crystal & symmetry & case & method & remark & result & measured \\
\hline
Na3ReO4 & I-42m & - & PBEsol & without LO-TO splitting & ω$_{max}$(Γ) 857 cm⁻¹ & - \\
Eu$_{3}$Ga$_{8}$ intermetallic & No. 71 & - & r2SCAN & - & D(E$_{F}$) 0.59 per eV per atom & - \\
SrAg$_{6}$Zn$_{2}$ intermetallic & No. 123 & - & r2SCAN & - & magnitude of C$_{Q}$(Zn) 10.2 MHz; Zn NQR frequency ν$_{NQR}$ (highest line) 3.05 MHz & - \\
SnTiBr$_{6}$ (tin titanium bromide) & No. 12 & - & HSE06+D3 & - & mean bond length between the Ti site and its 6 nearest neighbours 2.505 Å & - \\
Sr$_{2}$ScBiO$_{6}$ (strontium scandium bismuth oxide) & No. 14 & (010)-oriented surface, 5.8 Å film & PBEsol & - & surface EA 3.76 eV & - \\
CsPuHCl$_{6}$ & No. 1 & - & r²SCAN+U & - & ΔE$_{hull}$ 39 meV atom⁻¹; crystal density 3.26 g/cm³ & - \\
Tl$_{3}$PbMn$_{2}$Cl$_{9}$ (thallium lead manganese chloride) & No. 164 & - & HSE06 & - & calculated bandgap energy 4.30 eV & - \\
Ba6GaI5 & C2/m & - & r²SCAN+rVV10 & - & I 5p electron count per atom (filled states) 5.7; occupied I 5p band centre relative to E$_{F}$ -5.50 eV & - \\
BaSe2O5 & C2/c & - & r²SCAN+rVV10 shifted to the HSE06 gap & - & photon energy at which the direct absorption coefficient reaches 1 μm⁻¹ 4.47 eV; calculated onset–gap separation (E$_{onset}$ − E$_{gap}$) 0.14 eV; photon energy at which the direct absorption coefficient reaches 10 μm⁻¹ 4.49 eV; direct absorption coefficient at 589 nm 0.00 per μm; ideal PCE at 0.5 μm absorber thickness (direct transitions only) 0.0 % & - \\
LaPdMnGe2 & I-4m2 & -1% biaxial strain in the (110) plane & r2SCAN & - & frequency of the lowest Γ-point optical mode (negative values denote imaginary frequencies) 71.00 cm⁻¹ & - \\
Cs3SbO3 & P213 & (110) surface, ending in O over CsO2, from the bulk band edges & HSE06 & - & E$_{vac}$ − E$_{VBM}$ 4.50 eV & - \\
Ca2AlSi2 & Immm & - & r2SCAN & - & L* 75; CIELAB a* 0.00; CIE b* 1; CIELAB chroma C* 1 & - \\
La$_{2}$PbI$_{2}$ (lanthanum lead iodide) & No. 164 & two-dimensional crystal, 2 layers & optB86b-vdW & - & cleaving energy 0.23 J m-2 & - \\
Al5C3N & P63/mmc & Si on Al's site, site 4e at 0 0 0.15, in the growth that favours it most & r²SCAN with HSE06 band edges & - & formation energy ΔE$_{f}$ with the Fermi level at the center of the bandgap -0.35 eV & - \\
Y2NiSn & P21/m & - & r2SCAN & - & D(E$_{F}$) 0.36 per eV per atom & - \\
Mg(10-10)/La$_{2}$Si$_{2}$O$_{7}$(001), coincidence cell 3 & - & - & r²SCAN+rVV10 & - & minimum distance across the interface d$_{min}$ 2.01 Å; interface dipole Δ 1.05 eV & - \\
half-Heusler TiCoAs & F-43m & - & HSE06 & - & calculated smallest direct gap 2.70 eV; calculated band gap with SOC 1.74 eV & - \\
K$_{3}$MoO$_{3}$(PO$_{4}$) & No. 12 & - & r2SCAN & - & ΔE$_{hull}$ 0.0 meV atom⁻¹; cohesion energy 5.00 eV/atom; crystal density 3.21 g/cm³ & - \\
CdI2-type VCl2 & P-3m1 & - & MS2 & - & E$_{form}$ -1.60 eV/atom & formation enthalpy = -110 kcal/mol (CdI2 type, 298 K) \\
Ni3(AsO4)2 & Cmce & (130) surface & r²SCAN+U & - & surface energy 1.19 J m-2 & - \\
Cs2LiWF6 & Pmmn & - & r²SCAN+U & - & V$_{zz}$ at the Cs nucleus 2.41 ×10²¹ V/m²; η$_{Q}$(Cs) 0.90; magnitude of C$_{Q}$(Cs) 0.200 MHz; Cs NQR frequency ν$_{NQR}$ (highest line) 0.039 MHz; V$_{zz}$ at the Li nucleus 0.159 ×10²¹ V/m²; η$_{Q}$(Li) 0.64 & - \\
LaTh$_{3}$As$_{4}$ (lanthanum thorium arsenide) & No. 65 & - & r²SCAN+rVV10 & - & ħω_p 4.54 eV; root-mean-square Fermi velocity 6.56 ×10⁵ m/s; product of electrical resistivity ρ and carrier mean free path λ 16.2 ×10⁻¹⁶ Ω m²; ω$_{p}$,min 4.49 eV; maximum plasma energy ħω_p 4.62 eV; resistivity scaling figure of merit ρλ for the best axis 15.7 ×10⁻¹⁶ Ω m² & - \\
KCaPuBr$_{6}$ (potassium calcium plutonium bromide) & No. 163 & - & r²SCAN+U & - & ΔE$_{hull}$ 7 meV atom⁻¹; crystal density 3.91 g/cm³ & - \\
MgVGe & P4/nmm & neutral V vacancy, 24-atom cell & PBEsol+DMFT & - & largest long-lived d-shell local moment in the paramagnetic state 0.474 Bohr magnetons; maximum equal-time d-shell moment 2.002 Bohr magnetons & - \\
amorphous Si56Ge23Na21 oxide & - & - & r²SCAN+rVV10 & a learned potential made the glass; this method failed its lab check; its conductivities tend to be low & AF thermal conductivity at 100 K 0.395 W/m-K; AF thermal conductivity at 150 K 0.517 W/m-K; AF thermal conductivity at 200 K 0.595 W/m-K; AF thermal conductivity at 250 K 0.648 W/m-K; AF thermal conductivity at 400 K 0.742 W/m-K; AF thermal conductivity at 500 K 0.776 W/m-K & - \\
Zr$_{11}$VO$_{24}$ (zirconium vanadium oxide) & No. 1 & - & r²SCAN+U & - & bulk modulus B 204 GPa & - \\
K2ThGeTe4 & P2/m & - & r²SCAN+rVV10 & - & ΔE$_{hull}$ 55 meV atom⁻¹; cohesion energy 3.86 eV/atom; crystal density 5.23 g/cm³; ΔH$_{f}$ (incl. SOC) -1.068 eV/atom & - \\
GaS$_{2}$ (gallium sulfide) & No. 2 & at 600 K & r²SCAN+rVV10 & - & third-order force as a percentage of the second-order force for classical thermal displacements 26; percentage contribution of four-phonon processes to the scattering of heat-carrying phonons 24; coherences' conductivity κ$_{C}$ as a percentage of total lattice thermal conductivity 6 & - \\
EuRh$_{2}$Ge$_{2}$ (europium rhodium germanide) & No. 139 & - & r2SCAN & - & elastic shear modulus 66.0 GPa; elastic modulus (E) 164 GPa; Poisson ratio 0.24; crystal density 9.11 g/cm³; bulk modulus (K) 105 GPa; universal anisotropy index A^U 0.30 & - \\
CrSnO4 & I-4m2 & - & r²SCAN+U & - & ħω_p 0.72 eV; root-mean-square Fermi velocity 2.08 ×10⁵ m/s; product of electrical resistivity ρ and carrier mean free path λ 214 ×10⁻¹⁶ Ω m²; ω$_{p}$,min 0.15 eV; maximum plasma energy ħω_p 0.88 eV; resistivity scaling figure of merit ρλ for the best axis 146 ×10⁻¹⁶ Ω m² & - \\
Cs2Hg6S7 & P42nm & - & PBE & - & volume 29.2 Å3/atom & volume = 27.62 Å³/atom (215 K, diffraction) \\
BaSrTi$_{2}$O$_{6}$ (barium strontium titanium oxide) & No. 107 & Ti vacancy, in the growth that favours it most & r²SCAN with HSE06 band edges & By its imaginary polar vibration the perfect crystal would distort at 0 K, and these numbers are for the undistorted form & formation energy ΔE$_{f}$ with the Fermi level at the center of the bandgap 2.49 eV & - \\